Computed values

[DFT-r2SCAN] Ba4ScRh5 [Cmmm]: atomic volume = 28.0 Å³ per atom
[G0W0 from r²SCAN] orthorhombic LiSrAs [Pnma]: smallest vertical quasi-particle gap at the G₀W₀ level with an r²SCAN reference = 2.15 eV, difference between the direct and fundamental band gaps (G0W0 from r2SCAN) = 0.00 eV
[DFT-r2SCAN] tetragonal CsRh2Sb2 [I4/mmm]: net magnetic moment μ = 0.00 μB/atom
[DFT-r2SCAN] rhombohedral PbF3 [R-3m], NM calculation: atomic volume = 14.7 Å³ per atom
[DFT-PBEsol] cubic AuCuIn [F-43m], fixed AuAgIn cell: mean ρ_0 × λ over crystal directions = 9.216 10⁻¹⁶ Ω m²
[DFT (LDA)] NiCuAl2 [P4/mmm]: lowest ω_opt(Γ) (< 0 if imaginary) = 155.8 cm-1
[DFT-r2SCAN] orthorhombic ScNiAl2 [Cmcm]: crystallographic density D_x = 4.15 g/cc, energy above the convex hull of competing phases = -51 meV/atom, cohesive energy = 4.65 eV per atom, DOS at E_F = 0.40 per eV per atom
[r²SCAN+rVV10] orthorhombic UTaO5 [P2221]: maximum on-site magnetic moment = 0.86 μ_B, J_s = 0.00 T, energetic preference for ferromagnetism over the lowest-lying alternative ordering = -10 meV per magnetic atom
[DFT-r2SCAN] triclinic Dy2CuGe4O12 [P-1]: atomic volume = 13.2 Å³ per atom; vs experiment: volume = 13.24 Å³/atom (diffraction)
[DFT-r2SCAN] cubic Na4Ca(CN2)3 [Im-3m]: E_f = -0.73 eV per atom
[r²SCAN+U] rhombohedral Cd2MnWO6 [R3]: atomic volume = 12.5 Å³ per atom
[DFT-PBEsol] rhombohedral ordered Sc0.25In0.25Al0.5N [R3m]: directionally averaged hole effective mass (harmonic mean) = 0.697 m_e
[DFT-PBE] cubic Rb2LiAlF6 [Fm-3m]: crystallographic density D_x = 3.80 g/cc, energy above the convex hull of competing phases = 17 meV/atom, cohesive energy = 4.51 eV per atom
[DFT-PBE] tetragonal Sr2BiVO6 [I4/m] (remark: doubtful): m_e* = 2.68 m_e
[r²SCAN, of the electrons alone, at long wavelengths] trigonal RbAu3Se2 [P-3m1]: birefringence Δn = 0.367, refraction index = 2.564
[DFT-r2SCAN] hexagonal ZrCuGa [P63/mmc], (10-13) slab: surface formation energy = 1.73 J m⁻²